## Tl5Hg2I4Br5 (I4/mcm, Z = 4, 293 K, diffraction)
Lab-measured results
cell volume: 2215 Å³

## K2LiGaF6 (Fm-3m, 40 atoms per cell, powder X-ray diffraction)
Lab-measured results
cell volume: 506.3 Å³

## Si (cubic (FCC lattice), Fd-3m, 8 atoms per cell)
Lab-measured results
cell volume: 160.2 Å³

## ThCo2Ge2 (I4/mmm, 10 atoms per cell, X-ray powder diffraction)
Lab-measured results
cell volume: 167.7 Å³